First-principles data

formula; space group; theory; result; experiment
Na₃MoO₄; #31; r2SCAN+U; "shear modulus μ 14 GPa; Young's modulus 37 GPa"; -
BaCo3(CO3)4; R3; r2SCAN+U; "shear modulus μ 34.4 GPa; Young's modulus 91.6 GPa; Poisson ratio 0.33; crystal density 4.17 g cm⁻³; modulus of hydrostatic compression 81.4 GPa; A^U 1.1"; -
YbPdGa₂; #63; r2SCAN; "shear modulus μ 36.0 GPa; Young's modulus 95.2 GPa; Poisson ratio 0.32; crystal density 9.49 g cm⁻³; modulus of hydrostatic compression 89.0 GPa; A^U 0.72"; -
tetragonal Ruddlesden–Popper Ca₃Mn₂O₇; -; r2SCAN+U; "shear modulus μ 106 GPa; Young's modulus 263 GPa; Poisson ratio 0.24; crystal density 4.29 g cm⁻³; modulus of hydrostatic compression 171 GPa; A^U 0.04"; -
C14 Laves phase DyMg2; P63/mmc; r2SCAN; "shear modulus μ 26 GPa; Young's modulus 66 GPa"; -
HfMn₄Ga; #216; r2SCAN; "shear modulus μ 67.3 GPa; Young's modulus 159 GPa; Poisson ratio 0.18; crystal density 9.01 g cm⁻³; modulus of hydrostatic compression 82.4 GPa; A^U 0.14"; -
CuZn₂GaS₄; #82; r2SCAN; "shear modulus μ 37 GPa; Young's modulus 97 GPa"; -
LuInO₃; #185; r2SCAN+rVV10; "shear modulus μ 65 GPa; Young's modulus 173 GPa"; -
La₂Rh₄ZnSb₃; #115; r2SCAN; "shear modulus μ 31.9 GPa; Young's modulus 88.0 GPa; Poisson ratio 0.38; crystal density 8.88 g cm⁻³; modulus of hydrostatic compression 122 GPa; A^U 1.4"; -
MgCu₂ Laves phase; -; r2SCAN; "shear modulus μ 33 GPa; Young's modulus 89 GPa"; shear modulus = 36 GPa (Voigt average from measured stiffnesses)
1H-CaAlSi; -; r2SCAN; "shear modulus μ 43.4 GPa; Young's modulus 105 GPa; Poisson ratio 0.21; crystal density 2.36 g cm⁻³; modulus of hydrostatic compression 55.3 GPa; A^U 0.44"; -
NiMnRuO₄; #74; r2SCAN+U; "shear modulus μ 49 GPa; Young's modulus 133 GPa"; -
NaFeO2; R3; r2SCAN; "shear modulus μ 21 GPa; Young's modulus 54 GPa"; -
Sc₂HfIr₂; #164; r2SCAN; "shear modulus μ 56.2 GPa; Young's modulus 149 GPa; Poisson ratio 0.33; crystal density 11 g cm⁻³; modulus of hydrostatic compression 143 GPa; A^U 0.61"; -
1T-titanium ditelluride; #164; r2SCAN; "shear modulus μ 15 GPa; Young's modulus 36 GPa"; -
Ca3AlSb3; Pnma; r2SCAN+rVV10; "shear modulus μ 27.7 GPa; Young's modulus 68.4 GPa; Poisson ratio 0.23; crystal density 4.15 g cm⁻³; modulus of hydrostatic compression 42.5 GPa; A^U 0.09"; shear modulus = 24.6 GPa (polycrystal, 300 K, ultrasonic sound velocities), density = 4.14 g/cm³ (orthorhombic, calculated from X-ray cell), bulk modulus = 39.1 GPa (speed of sound)